Q: What does PET-OMAD-S (machine-learned potential) give for Mg₃Sb₂ (magnesium antimonide) (C2/m)?
A: The bulk modulus is 45 GPa.
Experimentally, Mg3Sb2 (trigonal CaAl2Si2-type, P-3m1) has a bulk modulus of 38 GPa (300 K, equation of state fit to powder XRD).

Task: estimate the HSE06 hybrid DFT result for KZnAs (P2₁3).
Answer: calculated least direct gap 1.90 eV

Task: estimate the WC result for Ba₄BiAs (Cmcm).
Answer: volume 39.4 Å³/atom

Q: What does DFT (PBE) give for Cu (copper) (Fm3̄m) (at 1.5 GPa)?
A: The volume is 11.8 Å³/atom.
In experiments on Cu (Fm-3m) at ambient pressure, the volume is 11.81 Å³/atom (diffraction).

Q: What does PET-OMat-S (machine-learned potential) give for NaInO₂ (sodium indate) (R3̄m) (uniaxially strained by +1% along [0001], zero transverse strain)?
A: The energy relative to the unstrained cell is 0.525 meV/atom and the uniaxial stress, positive in tension is 1.297 GPa.

Q: What does EAM (force field) give for TaWMo2 (Fm-3m) (remark: without LO-TO splitting)?
A: The highest zone-center phonon frequency is 241 cm-1.

Task: estimate the r2SCAN meta-GGA result for stannite Cu₂CdSiTe₄ (I4̄2m).
Answer: volume 28.0 Å³/atom

Q: What does r²SCAN+rVV10 give for double perovskite Cs₂AgAuCl₆ (I4/mmm)?
A: The highest vibration at Γ, without the longitudinal shift is 325 cm⁻¹.